Q: What does Boltzmann equation in r2SCAN+rVV10 give for delafossite CuFeO2 in R-3m (temperature: 300) (remark: without scattering by spins)?
A: The isotropically averaged lattice contribution to the thermal conductivity at 300 K (vdW-corrected r2SCAN) is 18.4 W m-1 K-1, the κ_lat along the lowest-conductivity axis (T = 300 K, BTE, r²SCAN) is 14.35 W m-1 K-1 and the max-to-min anisotropy ratio of the phonon thermal conductivity at 300 K from r²SCAN BTE calculations is 1.84.
When it is measured, the thermal conductivity is 8.6 W/(m K) (301 K).